DFT results

DFT-r2SCAN predicts that RuZn2 (space group I41/amd) has a Curie temperature T_C of 396 K, a T_MFA of 539 K, a Curie–Weiss temperature of 539 K and a spin-wave bandwidth of 481 meV.
DFT-r2SCAN predicts that YbNi2 (space group Fd-3m) has a Curie temperature T_C of 103 K, a T_MFA of 115 K, a Curie–Weiss temperature of 115 K and a spin-wave bandwidth of 247 meV. In experiments on it, the Curie temperature is 9 K (for Yb, of the Yb moments, by SQUID magnetometry, on a polycrystal).
DFT-r2SCAN gives HfTaFe (space group I4mm) a Curie temperature T_C of 446 K, a T_MFA of 574 K, a Curie–Weiss temperature of 574 K and a spin-wave bandwidth of 515 meV.
DFT-r2SCAN predicts that Ti3Nb2Co2 (space group C2/m) has a Curie temperature T_C of 67 K, a T_MFA of 108 K, a Curie–Weiss temperature of 108 K and a spin-wave bandwidth of 178 meV.
DFT-r2SCAN gives silver chromium diselenide (AgCrSe2) (space group R3m) a Curie temperature T_C of 73 K, a T_MFA of 191 K, a Curie–Weiss temperature of 191 K and a spin-wave bandwidth of 57 meV. When it is measured, the Curie-Weiss temperature is 75 K (from the magnetic susceptibility, on a single crystal).
r2SCAN+U gives lanthanum cobalt manganite (La2CoMnO6) (space group P21/c) a Curie temperature T_C of 268 K, a T_MFA of 380 K, a Curie–Weiss temperature of 379 K, a spin-wave bandwidth of 133 meV, a magnon stiffness of 161 meV Å² and an A_exch of 3.3 pJ/m. As measured, it has a Curie temperature of 230 K (double perovskite).
DFT-r2SCAN gives Sc2AlCrS6 (space group R3) a Curie temperature T_C of 11 K, a T_MFA of 16 K, a Curie–Weiss temperature of 16 K, a spin-wave bandwidth of 6.4 meV, a magnon stiffness of 13 meV Å² and an A_exch of 0.08 pJ/m.
DFT-r2SCAN predicts that Rb2BaAcF8 (space group I-4m2) has a Curie temperature T_C of 33 K, a T_MFA of 86 K, a Curie–Weiss temperature of 86 K and a spin-wave bandwidth of 846 meV.
r2SCAN+U gives Ca2Co3O8 (space group P63mc) a Curie temperature T_C of 21 K, a T_MFA of 91 K, a Curie–Weiss temperature of 91 K, a spin-wave bandwidth of 75 meV, a magnon stiffness of 19 meV Å² and an A_exch of 0.15 pJ/m.
r2SCAN+U gives CsCr(CO3)2 (space group R-3) a Curie temperature T_C of 15 K, a T_MFA of 30 K, a Curie–Weiss temperature of 30 K and a spin-wave bandwidth of 7.7 meV.
r2SCAN+U predicts that TiVO4 (space group P2/c) has a Curie temperature T_C of 32 K, a T_MFA of 41 K, a Curie–Weiss temperature of 41 K, a spin-wave bandwidth of 37 meV, a magnon stiffness of 70 meV Å² and an A_exch of 0.46 pJ/m.
r2SCAN+U+rVV10 predicts that Cr3SeI4Cl3 (space group P3m1) has a Curie temperature T_C of 81 K, a T_MFA of 231 K, a Curie–Weiss temperature of 231 K and a spin-wave bandwidth of 60 meV.
DFT-r2SCAN gives SrRuO3 (space group R-3c) a Curie temperature T_C of 577 K, a T_MFA of 776 K, a Curie–Weiss temperature of 776 K and a spin-wave bandwidth of 423 meV. Experiment gives SrRuO3 (perovskite, Pnma) a Curie temperature of 160 K and a Curie-Weiss temperature of 161 K (magnetic susceptibility).
r2SCAN+U gives Li2MnNpO6 (space group P1) a Curie temperature T_C of 46 K, a T_MFA of 56 K, a Curie–Weiss temperature of 56 K, a spin-wave bandwidth of 13 meV, a magnon stiffness of 44 meV Å² and an A_exch of 0.65 pJ/m.
DFT-r2SCAN predicts that CrRh5Pd2 (space group I4/mmm) has a Curie temperature T_C of 628 K, a T_MFA of 753 K, a Curie–Weiss temperature of 753 K and a spin-wave bandwidth of 236 meV.
r2SCAN+U gives CaCrO3 (space group P-1) a Curie temperature T_C of 67 K, a T_MFA of 188 K, a Curie–Weiss temperature of 188 K, a spin-wave bandwidth of 89 meV, a magnon stiffness of 29 meV Å² and an A_exch of 0.40 pJ/m.
r2SCAN+U gives Ba2GaWO6 (space group R-3m) a Curie temperature T_C of 4.7 K, a T_MFA of 7.8 K, a Curie–Weiss temperature of 7.5 K, a spin-wave bandwidth of 10 meV, a magnon stiffness of 9.1 meV Å² and an A_exch of 0.03 pJ/m.
r2SCAN+U gives CsK2V3F12 (space group P-1) a Curie temperature T_C of 4.8 K, a T_MFA of 19 K, a Curie–Weiss temperature of 16 K and a spin-wave bandwidth of 11 meV.
DFT-r2SCAN predicts that Ba2FeSnO6 (space group Fm-3m) has a Curie temperature T_C of 333 K, a T_MFA of 441 K, a Curie–Weiss temperature of 441 K and a spin-wave bandwidth of 85 meV.
r2SCAN+U predicts that ZnIn2CrF6 (space group I4/mmm) has a Curie temperature T_C of 1.8 K, a T_MFA of 2.7 K, a Curie–Weiss temperature of 2.7 K, a spin-wave bandwidth of 0.61 meV, a magnon stiffness of 1.2 meV Å² and an A_exch of 0.01 pJ/m.
DFT-r2SCAN gives Sc6Sn2B (space group Fm-3m) a Curie temperature T_C of 165 K, a T_MFA of 216 K, a Curie–Weiss temperature of 180 K and a spin-wave bandwidth of 869 meV.
DFT-r2SCAN predicts that cobalt(II) iodate (Co(IO3)2) (space group P21) has a Curie temperature T_C of 5.1 K, a T_MFA of 7.2 K, a Curie–Weiss temperature of 7.2 K, a spin-wave bandwidth of 2.9 meV, a magnon stiffness of 5.4 meV Å² and an A_exch of 0.05 pJ/m.
r2SCAN+U gives KBaMnO4 (space group Pnma) a Curie temperature T_C of 2.8 K, a T_MFA of 4.3 K, a Curie–Weiss temperature of 4.3 K and a spin-wave bandwidth of 2.5 meV.
DFT-r2SCAN predicts that Na6AgBr8 (space group Fm-3m) has a Curie temperature T_C of 74 K, a T_MFA of 94 K, a Curie–Weiss temperature of 94 K and a spin-wave bandwidth of 66 meV.
DFT-r2SCAN gives V4NiRu5 (space group P4/mmm) a Curie temperature T_C of 148 K, a T_MFA of 187 K and a Curie–Weiss temperature of 185 K.
DFT-r2SCAN gives PdIr2F9 (space group P321) a Curie temperature T_C of 78 K, a T_MFA of 181 K and a spin-wave bandwidth of 406 meV.
r2SCAN+U gives MgMnV4O12 (space group C2) a Curie temperature T_C of 7.7 K, a T_MFA of 12 K, a Curie–Weiss temperature of 12 K, a spin-wave bandwidth of 2.6 meV, a magnon stiffness of 5.9 meV Å² and an A_exch of 0.05 pJ/m.
DFT-r2SCAN gives Li3In3RhO8 (space group R-3m) a Curie temperature T_C of 8.6 K, a T_MFA of 11 K, a Curie–Weiss temperature of 11 K, a spin-wave bandwidth of 7.8 meV, a magnon stiffness of 35 meV Å² and an A_exch of 0.08 pJ/m.
DFT-r2SCAN predicts that ZrTiFe2 (space group P4/mmm) has a Curie temperature T_C of 1010 K, a T_MFA of 1280 K and a Curie–Weiss temperature of 1280 K.